Computed values

| Crystal | Symmetry | System | Method | Remark | Result | experiment |
|---|---|---|---|---|---|---|
| ZrHf2Mg2 | I4/mmm | - | r²SCAN | - | DOS at E_F with SOC 0.67 per eV per atom; cohesive energy including spin-orbit coupling 4.17 eV/atom | - |
| Cu2CaSiTe3S | Pc | - | PBEsol+D3(BJ) | doubtful | orientationally averaged effective hole mass (harmonic average) 0.362 mₑ | - |
| CoZr4N2 | Cmcm | - | r²SCAN | - | largest spin magnetic moment in an atom-centered sphere 0.94 μB | - |
| YCsS2 | R-3m | - | GGA-PBEsol | without LO-TO splitting | top zone-centre optical mode 268 1/cm | - |
| NbBaF7 | P21/m | (10-1) surface, F-terminated, with 2 F beneath | r²SCAN | - | calculated electronic band gap of the surface 5.01 eV | - |
| VTiB3 | Cmcm | - | r²SCAN | - | B–B nearest-neighbor distance 1.74 Å; NN V–B separation 2.25 Å; NN Ti–B separation 2.34 Å | - |
| Zn2Rb2Se2S | C2/m | - | r2SCAN+rVV10 | - | E_above_hull 37 meV/atom; cohesive energy 3.05 eV/atom; mass density 4.33 g cm⁻³ | - |
| PuCuKS3 | Cmcm | - | r2SCAN shifted to the HSE06 gap | - | calculated optical absorption onset relative to E_g 0.37 eV; optical absorption edge at 10 μm⁻¹ (direct transitions only) 1.77 eV; ideal solar cell efficiency for a 0.5 μm thick absorber with direct absorption only 21.7 % | - |
| Al2Nb3HfC2 | P3m1 | - | r²SCAN | - | calculated E_g 0.0 eV | - |
| LaIr3P2 | C2/m | P 2p core level, reference: CoP, in space group 62 | r²SCAN | - | binding energy relative to the Fermi level 129.81 eV; chemical shift of the core level 0.31 eV; initial-state BE shift 0.13 eV; core-hole screening contribution to the binding energy shift 0.18 eV | - |
| monoclinic tungsten trioxide | P21/c | (10-2) surface, W-terminated, with O beneath | r²SCAN | - | calculated electronic band gap of the surface 1.81 eV | - |
| Cd4OS3 | Pmn21 | uniaxial strain ε = -1.5% along [100] | SevenNet-l3i5 (machine-learned potential) | - | strain-induced change in total energy 0.763 meV/atom; tension-positive uniaxial stress -0.691 GPa | - |
| V2InO4 | I41/amd | - | r²SCAN | - | mass density 5.71 g cm⁻³; decomposition energy (negative if stable) 80 meV/atom; cohesive energy 5.56 eV/atom; N(E_F) 0.17 per eV per atom | - |
| Al4Pt5Pd4 | I4/m | - | r²SCAN | - | average QTAIM atomic volume of Pd 17.5 Å3; average QTAIM atomic volume of Pt 19.9 Å3; average QTAIM atomic volume of Al 5.1 Å3 | - |
| Zn5TeSe4 | I-4 | - | r2SCAN+rVV10 | - | mass density 5.45 g cm⁻³; decomposition energy (negative if stable) 10 meV/atom; cohesive energy 2.93 eV/atom | - |
| Mo2WTe4Se2 | P3m1 | free holes | r2SCAN + SOC | The undoped crystal's own electrons and holes change the coefficient by 10 μV/K or more up to 10¹⁹ per cm³ at 600 K and up to 10²⁰ at 900 K, and the second set's often at heavier doping and lower temperature too. Those values, of which some even have their sign reversed, hang on the gap, and on giving electrons and holes the same relaxation time. r2SCAN usually makes a gap too narrow. HSE06 gives these bands a gap of 0.71 eV | thermopower S with 1e+18 carriers/cm³ at 900 K -192 μV/K; thermopower S with 1e+20 carriers/cm³ at 900 K 295 μV/K; thermopower S with 1e+21 carriers/cm³ at 900 K 161 μV/K | - |
| 44.2Y2O3-22.5Lu2O3-33.3HfO2 glass (mol%) | - | - | r2SCAN+rVV10 | a learned potential made the glass; this method failed its lab check; its conductivities tend to be low | thermal conductivity (Allen-Feldman, 300 K) 0.796 W/m-K; thermal diffusivity α at 300 K 0.337 mm²/s | - |
| Sc8CP3Te4 | R-3m | - | r²SCAN | - | number of electrons in occupied 3d states per Sc atom 1.8; number of electrons in occupied 2p states per C atom 3.6; centroid of the occupied C 2p PDOS (E_F = 0) -2.50 eV; number of electrons in occupied 3p states per P atom 4.1; centroid of the occupied P 3p PDOS (E_F = 0) -3.42 eV; number of electrons in occupied 5s states per Te atom 1.7 | - |
| InCo3N | Pm-3m | - | r²SCAN | - | number of electrons in occupied 2p states per N atom 4.3; centroid of the occupied N 2p PDOS (E_F = 0) -7.02 eV | - |
| Pt3Rh2Nb3 | Pmmm | - | r²SCAN | - | ρλ along the worst axis 16.2 ×10⁻¹⁶ Ω m² | - |
| germanium monosulfide | P212121 | - | r²SCAN | - | volume 23 Å³/atom | GeS (Pnma): volume = 20.54 Å³/atom (diffraction) |
| calcium hexafluoroplatinate | P-31c | - | HSE | - | high-frequency dielectric constant ε_∞ 2.33; index of refraction (n) 1.53; n_max − n_min 0.026; optical reflectivity at photon energies below E_g 0.043; α_e 8.50 Å³ per formula unit | - |
| Lu4Ba3O9 | R32 | +2% (0001) biaxial strain | r²SCAN | - | (0001) out-of-plane strain -0.935 % | - |
| Zn3Ni5 | Cmmm | - | r²SCAN | - | Ni 3d PDOS at E_F (states/eV/Ni atom) 0.84; Zn 3d PDOS at E_F (states/eV/Zn atom) 0.018 | - |
| Sr6P3N | R-3 | - | r2SCAN+rVV10 | - | E_above_hull 55 meV/atom; cohesive energy 3.83 eV/atom; mass density 3.37 g cm⁻³ | - |
| Ru2CaSrGe2 | P4mm | - | r²SCAN | - | CIELAB lightness 71; CIELAB a* 2; colour coordinate b* 4; CIELAB chroma C* 5 | - |
| Zr2PdNi3In2 | P-4m2 | Ti substituting for Zr, 1 in 8 | r2SCAN+rVV10 | - | energy of substitution 0.4 eV | - |
| NiSi3P4 | I-42m | (110) surface, NiSiP2-terminated, with Si2P2 beneath, from the bulk band edges | r²SCAN | - | VBM depth below vacuum 5.3 eV | - |
| CoLi2GeS4 | Pc | for T = 600 K | r²SCAN | - | lattice thermal conductivity 4.3 W/m-K; κ_L (isotopically pure) 4.3 W/m-K; lattice thermal conductivity at a grain size of 100 nm 2.9 W/m-K; lattice heat diffusivity 2.1 mm²/s; isochoric heat capacity per unit volume 2.01 MJ/(m³ K); heat-capacity-weighted anharmonic phonon linewidth as a percentage of frequency 3.4 | - |
| Ga2Y3Ca | Pmc21 | - | r²SCAN | - | mean atoms-in-molecules (AIM) charge on Ca 1.19 e; mean atoms-in-molecules (AIM) charge on Y 1.27 e; mean atoms-in-molecules (AIM) charge on Ga -2.50 e | - |
| inverse spinel magnesium gallate | Imma | point defect V_O, 8i site at (0.24, 0.25, 0.0) | r2SCAN with HSE06 band edges | further charges may be stable | number of unpaired electrons (q = +2) 0.00; number of unpaired electrons (q = +1) 1; number of unpaired electrons (q = 0) 0.00 | - |
| MgPbF4 | Cmc21 | - | r²SCAN | - | calculated lowest direct bandgap 5.52 eV; calculated band gap with SOC 4.99 eV | - |